{"compound": "trigonal YAlN2", "space_group": "No. 156", "method": "PET-MAD-S 1.6 (machine-learned potential)", "cell volume per atom [A^3/atom]": 14.3}
{"compound": "rhombohedral TiMoN", "space_group": "No. 160", "method": "PBEsol", "cell volume per atom [A^3/atom]": 11.9}
{"compound": "hexagonal TlLuZr2S6", "space_group": "No. 193", "method": "r2SCAN+rVV10", "cell volume per atom [A^3/atom]": 27.6}
{"compound": "Ca5SnSb2", "space_group": "I4/mcm", "method": "PBEsol", "cell volume per atom [A^3/atom]": 29.4}
{"compound": "3C-elemental silver", "method": "SCC-DFTB (tight binding)", "cell volume per atom [A^3/atom]": 19.3, "experimental value": "volume = 16.87 Å³/atom (diffraction)"}
{"compound": "SiC", "space_group": "P63/mmc", "method": "PBEsol", "cell volume per atom [A^3/atom]": 8.3, "experimental value": "SiC (R3m): volume = 10.36 Å³/atom (diffraction)"}
{"compound": "trigonal TmPd3In2", "space_group": "No. 164", "method": "PBE", "cell volume per atom [A^3/atom]": 18.8}
{"compound": "triclinic Sr2CuSbO6", "space_group": "No. 2", "method": "r2SCAN", "cell volume per atom [A^3/atom]": 12.2}